zinc monoarsenide (ZnAs) (Pbca) (based on the r2SCAN crystal structure) was studied in G0W0 from HSE06, where its calculated energy band gap equals 0.97 eV. In the lab, it shows a band gap of 0.9 eV (diffuse reflectance).
the barium copper ruthenium oxide Ba$_{3}$CuRu$_{2}$O$_{9}$ (C2/m) was studied in DFT-HSE06, where its calculated energy band gap equals 2.34 eV.
Rb3DyCl6 (P21/c) was studied in DFT-HSE06 (remark: 4f levels left out), where its calculated energy band gap equals 6.75 eV.
Within DFT-HSE06, intermetallic Sr$_{4}$Al$_{5}$La (P4/mmm) (cell parameters taken from Sr$_{4}$Mg$_{5}$La) is found to have a calculated energy band gap of 0.00 eV.
Within DFT-r2SCAN, the uranium copper phosphide UCuP$_{2}$ (I4/mmm) is found to have a calculated energy band gap of 0.00 eV.
the magnesium hafnium sulfide MgHf$_{2}$S$_{4}$ (C2/m) was studied in DFT-r2SCAN, where its calculated energy band gap equals 0.00 eV.
GaAl2P2As (P3m1) (at 1.5 GPa) was studied in DFT-HSE06, where its calculated energy band gap equals 2.07 eV.
Sn2GeSi2C (Cm) was studied in DFT-r2SCAN, where its calculated energy band gap equals 0.00 eV.